Al₂InN₄Y (P3m1), +3% biaxial strain in the (0001) plane, other dimensions held by DFT-HSE06 → calculated band gap 2.22 eV
B₄CrMg (Immm) by DFT-r2SCAN → calculated band gap 0.00 eV
Au₃La₂Sb (Fmmm) by DFT-r2SCAN → calculated band gap 0.00 eV
CuMg2F6 (P42/mnm) by DFT-r2SCAN → calculated band gap 1.11 eV
Cu₃Ge₄O₁₂Sr (Im3̄) by B3PW91 → calculated band gap 3.77 eV
As₄Sr₅ (Cmce) by DFT-HSE06 → calculated band gap 1.04 eV
CoNi₃Si₄V₄ (Pmm2) by vdW-DF2 → calculated band gap 0.00 eV
FeNaNbSe₃ (P2₁/m) by DFT-r2SCAN → calculated band gap 0.38 eV
AuSiY (Immm) by DFT-r2SCAN → calculated band gap 0.00 eV
Br₂Fr₃I (P3̄m1) by r²SCAN+rVV10 → calculated band gap 3.98 eV
C₁₄H₁₀N₂ (P2₁/c), at 0.5 GPa by PBEsol+D3 → calculated band gap 2.28 eV
BaCd₄Na₂ (I4/mmm) by DFT-r2SCAN → calculated band gap 0.00 eV
CuLa₃PbS₇ (P6₃) by DFT-r2SCAN → calculated band gap 0.92 eV
Ca₂Cs₃NpS₆ (C2/m) by DFT-HSE06 → calculated band gap 1.98 eV
AlNaSi (P4/nmm) by DFT-HSE06 → calculated band gap 0.00 eV [experiment: band gap = 0 eV (a metal, no gap)]
AsScTe (Pnma) by DFT-HSE06 → calculated band gap 0.50 eV
O₆SiSr₂Zr (Fm3̄m) by DFT-HSE06 → calculated band gap 5.43 eV
Ga2SnSe3 (P63mc) by r²SCAN+rVV10 → calculated band gap 1.05 eV
CsF₆I (R3̄), -1% biaxial strain in the (10-10) plane by DFT-PBEsol → calculated band gap 4.07 eV
BaO₄W (I4₁/amd) by DFT-HSE06 → calculated band gap 6.09 eV
AlGa₂N₃ (Cmc2₁) by G0W0 with spin-orbit coupling → calculated band gap 4.39 eV [experiment: AlGa2N3 (alloy, P63mc): band gap = 4.09 eV (film, photoluminescence peak)]
AuCeFrS₃ (Cmcm) by DFT-HSE06 → calculated band gap 1.71 eV
Zr4InSiC2 (P-6m2), (11-20) surface, 6.6 Å film by DFT-HSE06 → calculated band gap 0.00 eV
MgSn₅ (R32) by DFT (LDA) → calculated band gap 0.00 eV
Cd₂ZrF₈·6H₂O (C2/c) by DFT-HSE06 → calculated band gap 6.70 eV
RhSn (P2₁3) by SCAN → calculated band gap 0.00 eV
S₃Sb₄ (Pnma) by DFT-HSE06 → calculated band gap 2.01 eV
Au₄BaCa₂ (Immm) by DFT-r2SCAN → calculated band gap 0.00 eV
chalcopyrite AgGaSe₂ by DFT-HSE06 → calculated band gap 1.43 eV [experiment: band gap = 1.7 eV (optical absorption edge)]
O₉Pb₃Sb₄ (R3) by DFT-HSE06 → calculated band gap 3.48 eV
CsRbNaAs (P63mc), at 4 GPa by DFT-PBEsol → calculated band gap 0.61 eV
CdO (P3m1) by DFT-HSE06 → calculated band gap 1.05 eV [experiment: CdO (Fm-3m): optical gap = 2.3 eV (undoped)]